Task: estimate the r2SCAN+rVV10 result for cubic silver bromide (100) on tetragonal BaHfN2(001).
Answer: work of separation 1.20 J/m², shortest distance across 2.26 Å and interface dipole 4.13 eV

Task: estimate the r2SCAN+U result for FeK3O4 in #62.
Answer: mean Bader charge (K) 0.85 e, mean Bader charge (Fe) 1.80 e and mean Bader charge (O) -1.09 e

Q: What does r2SCAN+rVV10 give for a self-trapped electron polaron in Ba3As14 in #14 (remark: no self-trapped carrier was found)?
A: The trapping energy is 0.00 eV.

Task: estimate the r2SCAN+rVV10 result for PaAuKTe4 in #11.
Answer: mean Bader basin volume (K) 22.1 Å³, mean Bader basin volume (Au) 25.3 Å³, mean Bader basin volume (Pa) 22.0 Å³ and mean Bader basin volume (Te) 37.2 Å³

Task: estimate the r2SCAN + spin-orbit coupling result for negative charge carriers (e⁻) in Cd2BaLi2Ge2 in #166 (remark: The undoped crystal's own electrons and holes change the coefficient by 10 μV/K or more up to 10²¹ per cm³ at 300 K, up to 10²¹ at 600 K and up to 10²¹ at 900 K, and the second set's often at heavier doping and lower temperature too. Those values hang on the overlap, and on giving electrons and holes the same relaxation time. r2SCAN can close a real gap. HSE06 gives these bands no gap).
Answer: Seebeck coefficient at 900 K (doping 1e+18 per cm³) -15 μV/K, Seebeck coefficient at 900 K (doping 1e+19 per cm³) -15 μV/K, Seebeck coefficient at 900 K (doping 1e+20 per cm³) -15 μV/K and Seebeck coefficient at 900 K (doping 1e+21 per cm³) -15 μV/K

Q: What does DFT (r2SCAN) give for BiCaBa2O6 in #225?
A: The nearest neighbours (Bi–O) is 2.08 Å, the nearest neighbours (Ca–O) is 2.25 Å and the nearest neighbours (Ba–O) is 3.06 Å.

Task: estimate the r2SCAN+rVV10 result for ZnHgSeS in #160.
Answer: mean phonon frequency (Hg) 59 cm-1, mean phonon frequency (Zn) 144 cm-1, mean phonon frequency (Se) 154 cm-1 and mean phonon frequency (S) 255 cm-1

Task: estimate the DFT (PBEsol) result for CdK2Rb2Sb2 in #166.
Answer: volume 46 Å³ per atom

Task: estimate the SG4 result for Cd2HgZn2Te5 in R3m (R3m order with 10% unlike pairs) (remark: doubtful: it includes the strain energy of another functional's geometry).
Answer: energy relative to the R3m order with 20% unlike pairs -0.226 meV/atom

Q: What does r2SCAN + spin-orbit coupling give for InSiTe in #166 (remark: The undoped crystal's own electrons and holes change the coefficient by 10 μV/K or more up to 10¹⁸ per cm³ at 600 K and up to 10¹⁹ at 900 K, and the second set's often at heavier doping and lower temperature too. Those values, of which some even have their sign reversed, hang on the gap, and on giving electrons and holes the same relaxation time. r2SCAN usually makes a gap too narrow. HSE06 gives these bands a gap of 0.78 eV)?
A: The undoped carriers of each sign (300 K) is 3.3e+14 per cm³, the undoped carriers of each sign (600 K) is 1.7e+17 per cm³ and the undoped carriers of each sign (900 K) is 2.1e+18 per cm³.

Q: What does r2SCAN+rVV10 give for BaGa2Br6 in R3?
A: The mean Bader charge (Ba) is 1.58 e, the mean Bader charge (Ga) is 0.95 e and the mean Bader charge (Br) is -0.58 e.

Task: estimate the r2SCAN+rVV10 result for amorphous Ge35As31Te34 (remark: a learned potential made the glass; this method failed its lab check; its conductivities tend to be low).
Answer: Allen-Feldman thermal conductivity (600 K) 0.167 W/(m K)

Task: estimate the DFT (r2SCAN) result for beta-RuP4 in P-1.
Answer: volume 16 Å³ per atom
In the lab, RuP4 (P-1) shows a volume of 15.44 Å³/atom (diffraction).

Task: estimate the DFT (r2SCAN) result for GdSi in #62.
Answer: field gradient Vzz (Gd) -4.46 ×10²¹ V/m², field gradient's asymmetry (Gd) 0.10, quadrupole coupling size (Gd) 137 MHz, highest NQR line (Gd) 68.5 MHz, field gradient Vzz (Si) -2.88 ×10²¹ V/m² and field gradient's asymmetry (Si) 0.65

Task: estimate the DFT (r2SCAN) result for IrAuZn in P4/nmm.
Answer: permittivity at 633 nm (ε1) -8.5 and permittivity at 633 nm (ε2) 27

Q: What does hybrid DFT (HSE06) give for RbMgUBr6 in P-31c?
A: The calculated band gap is 3.0 eV.

Q: What does DFT (r2SCAN) give for Ru2MnScC in #123?
A: The states at the Fermi level is 0.42 per eV per atom.

Q: What does DFT (r2SCAN) give for ZnBe2Zr2 in #65?
A: The net magnetic moment is 0.0 μB per atom.

Task: estimate the DFT (r2SCAN) result for Mo3Si on Si(111).
Answer: interface energy 1.17 J/m²

Task: estimate the r2SCAN+rVV10 result for AmCuCl6 in #12.
Answer: magnetisation 0.23 T

Q: What does DFT (r2SCAN) give for Zn3Mg6La2 in #189?
A: The resistivity times mean free path along worst axis is 27.6 ×10⁻¹⁶ Ω m².

Q: What does N12 give for Sn3Pb3S4Se2 in #156 (+2% strain along the [0001] axis, no transverse cell relaxation)?
A: The lowest optical phonon at the zone centre (negative if imaginary) is 20.05 cm⁻¹.

Task: estimate the HSE06 + spin-orbit coupling result for hole-type charge carriers in SnRhSbO6 in #102 (remark: The holes are so heavy that they may hop rather than move in bands, which the calculation assumes).
Answer: highest power factor over relaxation time (300 K) 14 ×10¹⁰ W/(m K² s), highest power factor over relaxation time (600 K) 17 ×10¹⁰ W/(m K² s) and highest power factor over relaxation time (900 K) 17 ×10¹⁰ W/(m K² s)

Q: What does DFT (r2SCAN) give for Ti2SrCs2O6 in #139?
A: The formation energy is -2.9 eV per atom.

Task: estimate the r2SCAN+rVV10 result for Al5Cu2Ni2Co in #99.
Answer: density of states within about 0.2 eV of the Fermi level 0.288 states/eV per atom and largest spin moment on one atom 0.855 μB

Task: estimate the DFT (r2SCAN) result for rippite (NbKSi2O7).
Answer: spontaneous polarisation 21.9 μC/cm², switching barrier upper bound 10.8 meV/atom, polar well depth upper bound 10.8 meV/atom, ideal switching field upper bound 8.8 MV/cm and non-polar reference's energy above the crystal 10.8 meV/atom

Task: estimate the DFT (r2SCAN) result for AuAgBa3 in #62.
Answer: mean Bader charge (Ba) 1.02 e, mean Bader charge (Ag) -1.49 e and mean Bader charge (Au) -1.58 e

Q: What does WC give for Fe2Si in #164?
A: The calculated band gap is 0.0 eV.

Q: What does DFT (r2SCAN) give for Sn5In6Sr in #71?
A: The states at Fermi level with spin-orbit coupling is 0.50 per eV per atom.

Q: What does PBE+D3 give for Pb7O7BBr3 in #15?
A: The formation energy is -1.3 eV per atom.

Q: What does DFT (r2SCAN) give for HfZrNiAs in P21/m?
A: The electrons per atom (filled shells, As 4s) is 1.5, the band centre from the Fermi level (filled shells, As 4s) is -12.20 eV, the electrons per atom (filled shells, As 4p) is 3.8 and the band centre from the Fermi level (filled shells, As 4p) is -4.29 eV.

Q: What does DFT (r2SCAN) give for Al2Fe2Si3 in #12?
A: The density is 4.22 g/cm³, the energy above competing phases is 101 meV/atom, the cohesive energy is 4.51 eV/atom and the states at Fermi level is 0.39 per eV per atom.